CaBi2O4 [R3m, No. 160] / DFT-r2SCAN / formation energy relative to the convex hull: 148 meV per atom / cohesive energy: 4.30 eV/atom / ρ: 7.17 g/cm3 / E_form (SOC): -1.593 eV/atom
Sc4Co2RuSn [R-3m, No. 166] / DFT-r2SCAN / Sc 3d partial density of states at the Fermi level per eV per Sc atom: 0.28 / Co 3d partial density of states at the Fermi level per eV per Co atom: 0.14 / Ru 4d partial density of states at the Fermi level per eV per Ru atom: 0.090 / Sn 5s partial density of states at the Fermi level per eV per Sn atom: 0.013 / Sn 5p partial density of states at the Fermi level per eV per Sn atom: 0.057
YMnInBr6 [P-31c, No. 163] / r2SCAN+U+rVV10 / electron effective mass m*: 2.40 m_0
neodymium oxycarbonate (Nd2O2(CO3)) [Cmcm, No. 63] / DFT-r2SCAN / shear modulus μ: 51 GPa / Young's modulus: 135 GPa
Ag2Cd3P10 [R3m, No. 160], Ag vacancy defect, site 3a at 0 0 0, in the growth that favours it most / r2SCAN with HSE06 band edges (remark: further charges may be stable) / defect formation energy with EF halfway between the VBM and CBM: 1.10 eV
MgTi5Pd6 [Immm] / DFT-r2SCAN / ρ: 8.05 g/cm3
HgZnO2 [R-3m], holes / r2SCAN+SOC (remark: The undoped crystal's own electrons and holes change the coefficient by 10 μV/K or more up to 10¹⁸ per cm³ at 900 K, and the second set's often at heavier doping and lower temperature too. Those values hang on the gap, and on giving electrons and holes the same relaxation time. r2SCAN usually makes a gap too narrow. HSE06 gives these bands a gap of 2.28 eV) / largest ratio of power factor to scattering time at 300 K: 55 ×10¹⁰ W/(m K² s) / largest ratio of power factor to scattering time at 600 K: 100 ×10¹⁰ W/(m K² s) / largest ratio of power factor to scattering time at 900 K: 130 ×10¹⁰ W/(m K² s)
KCaAsO4·8H2O [Amm2, No. 38] / r2SCAN+rVV10 / electron effective mass m*: 0.56 m_0
HgBeS2 [I-42d, No. 122], Cl atom occupying a S lattice site / DFT-HSE06 (remark: further charges may be stable) / charge-state transition level (−1/+1) referenced to the VBM: 2.40 eV / charge-state transition level (−1/+1) under the CBM: 0.10 eV
inverse spinel zinc orthostannate [Imma, No. 74], Zn interstitial, in the growth that favours it most / r2SCAN with HSE06 band edges (remark: further charges may be stable) / formation energy at the VBM for charge state +2: -2.87 eV / formation energy at the VBM for charge state 0: 2.63 eV
TaPd6Sn [P4/mmm] / DFT-r2SCAN / K0: 188 GPa
Rb2NaGaI4 [P2/m, No. 10], on the lattice of K2NaGaI4 / DFT-r2SCAN / mean NN distance: 3.330 Å / average Rb-site bond length (6 nearest neighbors): 3.570 Å
V12Ge3Sb [Pmmm] / DFT-r2SCAN (remark: the magnetic order is undecided) / magnetic moment: 0.06 μ_B/atom
Ca6SeS5 [C2/m, No. 12] / r2SCAN+SOC / SOC-induced split-off energy of the valence band: 0.16 eV / hole-band spin splitting: 0.00 meV / spin-splitting parameter α of the valence band: 0.00 eV Å / spin splitting of the conduction band: 0.00 meV / k-linear conduction-band spin-splitting coefficient: 0.00 eV Å
ordered TaGe0.25Si1.75 [P4mm, No. 99] / MS-PBEl / average DOS within approximately ±0.4 eV of the Fermi level: 0.275 states/eV per atom
CsTbZnTeSe2 [Cmcm, No. 63] / DFT-HSE06 (remark: 4f levels left out) / calculated Eg (direct): 2.76 eV / calculated energy gap including spin-orbit interaction: 2.51 eV / calculated lowest direct energy gap with spin–orbit effects: 2.58 eV
HfZn2Al [P4/mmm, No. 123] / DFT-r2SCAN / mean Bader basin volume V_Bader of Hf: 15.5 Å^3 / mean Bader basin volume V_Bader of Zn: 16.9 Å^3 / mean Bader basin volume V_Bader of Al: 15.3 Å^3
Sc5MnIr6 [Immm] / DFT-r2SCAN / heat of formation: -0.99 eV/atom
Ba2PtTiO6 [Fm-3m, No. 225] / DFT-r2SCAN / energy offset between the first and second valence bands: 0.00 eV
byströmite (magnesium antimonate) / r2SCAN+rVV10 / magnetic moment: 0.00 μ_B/atom
Ba3PtP [P21/c] / r2SCAN+rVV10 / net spin magnetic moment including spin–orbit interaction: 0.66 μB per formula unit
NiHfAs2 [P4/nmm, No. 129] / HISS / calculated band gap: 0.00 eV
Bi4Si3O12 [I-43d], S substituting for O, 1 in 24 / RS-DDH / calculated largest eigenvalue gap in the neighborhood of the Fermi level: 5.484 eV / calculated HOMO-LUMO energy gap ΔEHL: 5.484 eV [expt.: undoped Bi4Si3O12 (I-43d): optical gap = 4.35 eV (single crystal, transmission cut-off wavelength)]
Ta4AlC2 [Cmcm, No. 63] / DFT-r2SCAN / calculated energy gap including spin-orbit interaction: 0.00 eV
CaCu5-type SrPt5, +2.4% biaxial strain in the (10-10) plane / CHGNet 0.3.0 (machine-learned potential) / lowest q = 0 optical phonon frequency ν_opt (minus sign if imaginary): 44.14 1/cm
Ti2NiRh5 [Pbam, No. 55] / DFT-r2SCAN / interband ε2 at 0.5 eV: 55 / interband ε2 at 0.75 eV: 49 / interband ε2 at 1 eV: 46 / interband ε2 at 1.25 eV: 41 / interband ε2 at 1.5 eV: 40 / interband ε2 at 2 eV: 43
K2PuO2Cl4 [C2/m, No. 12] / r2SCAN+rVV10 / magnetic moment: 0.22 μ_B/atom
SeO2 [P42/mbc] / r2SCAN+rVV10 / magnetic moment: 0.00 μ_B/atom
Sc6CrBi2 [P-62m] / r2SCAN+SOC / spin magnetization: 0.05 T
MnC10O2N8H8 [P-1] / r2SCAN+rVV10 and HSE06 / ion-clamped dielectric constant: 3.01 / ionic dielectric constant ε_ion: 1.31 / refractive index n: 1.74 / linear birefringence: 0.548 / normal-incidence reflectivity from ε∞: 0.072 / high-frequency polarizability α∞: 29.6 Å³ per formula unit
TmRhIn [P-62m, No. 189] / DFT-r2SCAN / nearest-neighbour bond length d(Rh–In): 2.72 Å / nearest-neighbour bond length d(Tm–Rh): 2.96 Å
RbBiSTe [R3m, No. 160] / DFT (LDA) / volume: 31.9 Å³/atom